Simulation summary

When monoclinic La₂Y₂PSbBi₂ [P2/m] is calculated with BEEF-vdW, the density of states within about 0.4 eV of the Fermi energy is 0.226 states/eV per atom.
When rhombohedral Y₃Ag₂Zn₇ [R3̄m] is calculated with r²SCAN, the Y 4d PDOS at EF (states/eV/Y atom) is 1.22, the Ag 4d PDOS at EF (states/eV/Ag atom) is 0.050 and the Zn 3d PDOS at EF (states/eV/Zn atom) is 0.012.
We ran r²SCAN with HSE06 band edges on the V_O defect in tetragonal Sm₂Ti₂O₅S₂ [I4/mmm] (8g (0, 0.5, 0.1), in the defect's most favourable growth limit) (remark: further charges may be stable) and found that its formation energy (EF = Eg/2) is 0.23 eV.
We ran r²SCAN on half-Heusler NbCoSn (remark: signs depend on the cell's orientation) and found that its Pockels tensor component r41 (electronic part) is -0.98 pm/V.
We ran r²SCAN+rVV10 with HSE06 band edges on the Inᵢ defect in wurtzite indium arsenide [P6₃mc] (defect formation energy minimized over growth conditions) (remark: further charges may be stable) and found that its formation energy (EF = Eg/2) is 1.43 eV.
When monoclinic BaUMoO₆ [C2/c] is calculated with r²SCAN+U, the energy above hull (E_hull) is 126 meV per atom and the density is 6.21 g/cm^3.
We ran r²SCAN on the V_C⁰ defect (site 1 of 4) in monoclinic Hf₃Ta₄C₇ [C2/m] (relative to the pure elements, supercell of 42 atoms) and found that its E_form is 1.09 eV.
When tetragonal Zr₅CrSb₂ [I4/mcm] is calculated with r²SCAN, the density is 7.21 g/cm^3, the signed distance to the hull of all other phases (positive above) is 33 meV per atom, the cohesive energy (E_coh) is 5.16 eV/atom and the density of states at the Fermi level is 0.75 per eV per atom.
We ran r²SCAN with HSE06 band edges on O vacancy in BaGeTeO6 [P-6c2] (remark: further charges may be stable) and found that its zero-phonon transition energy for electron capture by the q = +1 defect is 2.62 eV, its reorganisation energy λ for electron capture by a centre of charge +1 is 1.40 eV, its average phonon energy for electron capture in charge state +1 is 54 meV, its Huang–Rhys factor (lower bound) for electron capture in the +1 charge state is 25.9, its classical nonradiative multiphonon (NMP) barrier for electron capture in charge state +1 is 0.27 eV and its PL band maximum ħω_max for radiative capture of a CBM electron in charge state +1 is 1.22 eV.
We ran HSE on the (110) face of tetragonal Hf₅MnFe₄ [P4/mmm] (6.6 Å slab) and found that its total magnetic moment per atom is 0.74 μB per atom.
We ran r²SCAN on monoclinic potassium gallium sulfate [C2/m] and found that its electron mass parallel to the b-axis is 0.44 m₀, its electron effective mass at 14° from the a axis is 0.89 m₀ and its electron effective mass at 14° from the normal to the ab plane is 1.1 m₀.
We ran r²SCAN+rVV10 on P63/mmc Ru(0001) on I-42d ZnSnAs2(110) and found that its shortest film–substrate distance is 2.37 Å and its interface dipole Δ is 0.602 eV.
When tetragonal Sc₅Si₃ [I4/mcm] is calculated with r²SCAN, the ħω_p is 1.78 eV, the √⟨v_F²⟩ is 1.81 ×10⁵ m/s, the electrical resistivity times electron MFP is 32.0 ×10⁻¹⁶ Ω m², the min. plasma freq. is 1.54 eV, the ωp,max is 2.17 eV and the ρλ product along the best axis is 25.6 ×10⁻¹⁶ Ω m².
When hexagonal MnRuAs [P6̄2m] is calculated with r²SCAN, the volume is 14.8 A^3/atom. When it is measured, the volume is 14.76 Å³/atom (diffraction).
We ran AM05 on monoclinic Mg₅NiO₆ [C2/m] (remark: doubtful) and found that its directionally averaged hole effective mass (harmonic mean) is 1.665 m₀.
When monoclinic BaPd₂S₄ [P2₁/m] is calculated with GGA-PBEsol, the formation energy is -0.92 eV/atom.
We ran rVV10 on trigonal TiHfTaSe₆ [P3m1] and found that its lowest zone-center optical phonon frequency (negative if imaginary) is 19.46 cm-1.
We ran r²SCAN on rhombohedral Na₃CuTi₃S₈ [R3̄m] and found that its calculated band gap is 0.00 eV.
When triclinic LuBiMg₂O₆ [P1̄] is calculated with r²SCAN, the density is 6.87 g/cm^3, the signed distance to the hull of all other phases (positive above) is 51 meV per atom and the cohesive energy (E_coh) is 5.15 eV/atom.
We ran PBE0 on the Ti_Hf-V_O associate in monoclinic hafnium oxide and found that its (2+/+) charge transition level above the VBM is 3.46 eV, its (+/0) charge transition level above the VBM is 4.55 eV, its (0/-) charge transition level above the VBM is 4.86 eV and its (-/2-) charge transition level above the VBM is 5.60 eV.
When Ag₂NiInF₇ weberite is calculated with r²SCAN+U, the second-order elastic constant C11 is 140 GPa, the second-order elastic constant C12 is 71.6 GPa, the second-order elastic constant C13 is 56.0 GPa, the second-order elastic constant C22 is 105 GPa, the second-order elastic constant C23 is 59.1 GPa and the second-order elastic constant C33 is 89.6 GPa.
We ran GGA-PBEsol on trigonal CsGaSbH [P3m1] (remark: without LO-TO splitting) and found that its top zone-centre optical mode is 1585 cm-1.
We ran HSE on Rb2PdCuCl6 [Fm-3m] and found that its volume is 23.9 A^3/atom.
We ran r²SCAN on ZrCoZn2 [Cmcm] and found that its formation energy is -0.18 eV/atom.